In the lab, Sr2MgSi2O7 (P-421m) shows an optical gap of 7.29 eV (powder, 10 K, host exciton peak in synchrotron VUV excitation spectrum). Calculations on Sr-åkermanite (strontium magnesium disilicate) (at the r2SCAN geometry) with DD-RSH-CAM with spin-orbit coupling yield a calculated VBM–CBM gap of 8.7 eV.

Calculations on trigonal cobalt platinum fluoride CoPtF6 [P-31c] (T/K = 300) with r2SCAN+U yield a κL along a in a single 100 nm grain of 3.9 W m-1 K-1, a κL along b in a single 100 nm grain of 3.9 W m-1 K-1 and a κL along c in a single 100 nm grain of 5.8 W m-1 K-1.

Calculations on orthorhombic dicobalt silicide with DFT-PBE yield a spin contribution to the Co magnetic moment of 0.42 μB.

Calculations on monoclinic hafnium zirconium oxide Hf3ZrO [C2/c] with DFT-r2SCAN yield an average volume per atom of 18 Å³ per atom.

With r2SCAN+rVV10, we obtain for monoclinic rubidium lanthanum titanium selenide RbLaTiSe4 [P2_1/m] a Rb-site Vzz of 1.70 ×10²¹ V/m², a η of the EFG at Rb of 0.51, a magnitude of the Rb quadrupole coupling constant of 5.50 MHz, a position of the highest-frequency peak in the rubidium NQR spectrum of 2.87 MHz, a La-site Vzz of 9.01 ×10²¹ V/m² and a η of the EFG at La of 0.57.

Calculations on orthorhombic hafnium titanium boride HfTiB3 [Cmcm] with DFT-r2SCAN yield an unscreened Drude plasma energy of 4.09 eV, a minimum unscreened plasma energy over polarizations of 3.22 eV, a lowest plasmon excitation energy of 22.06 eV, a solar absorptivity of the opaque material of 47 %, a daylight transmission at 10 nm thickness of 23 % and a spectral extent of optical hyperbolicity of 0.00 eV.

With r2SCAN+DMFT at 600 K with a fixed double counting, we obtain for tetragonal calcium manganese germanide CaMn2Ge2 [I4/mmm] a minimum of the magnetic-ion character at the VBM and at the CBM (DMFT, 0 if gapless or if the gap is set by a wide band) of 0.00 % and an average long-lived magnetic moment of the Mn atoms from DMFT of 3.05 μB.

Calculations on orthorhombic Ta4SiTe4 [Pbam] with r2SCAN+rVV10 yield a Si-site Vzz of 2.86 ×10²¹ V/m² and a η of the EFG at Si of 0.10.

With PBE0, we obtain for Lu substituting for Hf next to Y substituting for Hf in monoclinic hafnium oxide (remark: the host may rearrange around Lu_Hf–Y_Hf(+2); the host may rearrange around Y_Hf(+1)) a binding energy of the complex for Lu_Hf^+1 + Y_Hf^+1 -> (Lu_Hf–Y_Hf)^+2 (energy released on pairing) of 1.13 eV.

With DFT-r2SCAN, we obtain for KPbPO4 [Pnma] a ⟨q_Bader⟩(K) of 0.87 e, a ⟨q_Bader⟩(Pb) of 1.50 e, a ⟨q_Bader⟩(P) of 3.84 e and a ⟨q_Bader⟩(O) of -1.55 e.

With r2SCAN+rVV10, we obtain for rhombohedral CdAlSbSe [R3m] (T/K = 300) a phonon frequency below which 50% of the heat is carried of 39 1/cm and a phonon frequency below which 90% of the heat is carried of 82 1/cm.

Calculations on NbCr2 [P63/mmc] with DFT-r2SCAN yield a total magnetic moment per atom of 0.0 μB per atom.